We ran TASK on bromine incorporated on the nitrogen sublattice (Br_N) (site 1 of 2) in β-ditantalum nitride (1 in 9) and found that its density of states within about 0.4 eV of the Fermi level is 0.459 states/eV per atom.

We ran strained cells' stresses (r2SCAN+rVV10) on Ba₃TaAs₃O (Pnma, no. 62) and found that its longitudinal modulus, as AMSET was given it is 65 GPa.

When Sr₂Au₃InGa₄ (P4̄m2, no. 115) is calculated with r2SCAN, the field gradient Vzz (Sr) is 2.80 ×10²¹ V/m², the field gradient's asymmetry (Sr) is 0.24, the quadrupole coupling size (Sr) is 20.7 MHz, the highest NQR line (Sr) is 3.43 MHz, the field gradient Vzz (In) is -8.88 ×10²¹ V/m² and the field gradient's asymmetry (In) is 0.00.

We ran r2SCAN+U on BaTiF₅ (C2/c, no. 15) and found that its mean Bader charge (Ba) is 1.76 e, its mean Bader charge (Ti) is 2.21 e and its mean Bader charge (F) is -0.79 e.

When Nb₄Co₃ (P6/mmm, no. 191) is calculated with r2SCAN, the bulk modulus is 220 GPa.

When CsCeCuS₃ (Cmcm, no. 63) is calculated with r2SCAN+rVV10, the bulk over shear modulus is 1.57, the longitudinal sound speed is 3.87 km/s, the transverse sound speed is 2.27 km/s, the mean sound speed is 2.52 km/s, the Debye temperature is 252 K and the minimum lattice thermal conductivity is 0.53 W/(m K).

We ran r2SCAN+rVV10 on SrAg₈Te₆ (R3̄, no. 148) and found that its states at the Fermi level per eV per atom of its element (Ag 4d) is 0.18, its states at the Fermi level per eV per atom of its element (Sr 4d) is 0.26, its states at the Fermi level per eV per atom of its element (Te 5s) is 0.011 and its states at the Fermi level per eV per atom of its element (Te 5p) is 1.12.

When electrons in Bi₂Se₂S (R3̄m, no. 166) is calculated with HSE06+SOC, the highest power factor over relaxation time (300 K) is 1.6 ×10¹⁰ W/(m K² s), the highest power factor over relaxation time (600 K) is 5.6 ×10¹⁰ W/(m K² s) and the highest power factor over relaxation time (900 K) is 11 ×10¹⁰ W/(m K² s).

We ran r2SCAN on Au₂Zn₈Ga (C2/m, no. 12) and found that its absorption of a small sphere in water (400 to 700 nm) is 8.3 μm²/μm³ and its absorption of a small sphere in water (700 to 1350 nm) is 1.7 μm²/μm³.

When Sc₆Os₇Al₁₆ (Fm3̄m, no. 225) is calculated with r2SCAN, the elastic constant (C11) is 225 GPa, the elastic constant (C12) is 114 GPa and the elastic constant (C44) is 116 GPa.

We ran r2SCAN+rVV10 on orthorhombic RuP₂ (001) grown on orthorhombic Ta₃N₅ (001), fit 2 and found that its work of separation is 2.26 J/m², its shortest distance across is 1.74 Å and its interface dipole is 1.57 eV.

We ran r2SCAN on LaCoNiAs₂ (P4/nmm, no. 129) and found that its energy of formation is -0.83 eV/atom.

We ran r2SCAN+rVV10 on the (101) surface of SrPt2As2 (P21/c) and found that its surface energy is 0.93 J/m2.

We ran an optimally tuned hybrid with spin-orbit coupling on CuAlTe2 (I-42d) and found that its calculated band gap is 2.15 eV. As measured, it has a band gap of 2.06 eV.

When Zn3Cu (I4/mmm) is calculated with r2SCAN, the calculated band gap is 0.00 eV.

When Y₃AsO₇ (Cmcm, no. 63) is calculated with r2SCAN, the electrons per atom (filled shells, O 2p) is 4.9 and the band centre from the valence band top (filled shells, O 2p) is -2.18 eV.

We ran r2SCAN on CoAl (cobalt aluminide) (P2₁3, no. 198) and found that its shear modulus (Hill average) is 107.6 GPa, its Young's modulus (Hill average) is 269.8 GPa, its elastic constant C11 is 336.0 GPa, its elastic constant C12 is 105.6 GPa, its elastic constant C44 is 102.8 GPa and its Poisson's ratio (Hill average) is 0.254. Measurements on CoAl (Pm-3m) find a Young's modulus of 300 GPa.

We ran r2SCAN with HSE06 band edges on a silicon vacancy (V_Si) in BeSiAsP (Cc, no. 9) (remark: further charges may be stable) and found that its unpaired electrons (charge +2) is 0.00, its unpaired electrons (charge +1) is 1, its unpaired electrons (charge 0) is 0.00 and its unpaired electrons (charge -2) is 2.

We ran r2SCAN+rVV10 on Sb2AsSe2 (C2/m) (at 600 K) and found that its cubic forces at classical thermal displacements percent of harmonic is 25, its four phonon percent of heat carrying phonons scattering is 21 and its tunnelling percent of conductivity is 16.

When Ta₂VMoC₄ (R3m, no. 160) is calculated with SevenNet-l3i5 (machine-learned potential) (remark: without LO-TO splitting), the top optical phonon is 680 cm-1.

When Sr₃Ni₂P₃ (Cmcm, no. 63) is calculated with r2SCAN, the colour CIELAB (L*) is 69, the colour CIELAB (a*) is -4, the colour CIELAB (b*) is 5 and the colour CIELAB (C*) is 6.

We ran r2SCAN on Cu3Pd4O12 (Im-3) and found that its reflectance (450 nm) is 44 %, its reflectance (550 nm) is 37 %, its reflectance (633 nm) is 41 % and its reflectance (650 nm) is 42 %.

We ran r2SCAN on Ni4Pd2Pt (Cmmm) and found that its states at the Fermi level is 0.86 per eV per atom.

We ran DD-RSH-CAM on an oxygen vacancy (V_O) in ZnSeO₃ (zinc selenite) (Pnma, no. 62) (site 8d at 0.19 0.08 0.37) (remark: further charges may be stable) and found that its transition level above valence band (+2/+1) is 2.33 eV, its transition level below conduction band (+2/+1) is 4.00 eV, its transition level above valence band (+1/0) is 2.74 eV, its transition level below conduction band (+1/0) is 3.58 eV, its transition level above valence band (0/-2) is 4.25 eV and its transition level below conduction band (0/-2) is 2.08 eV.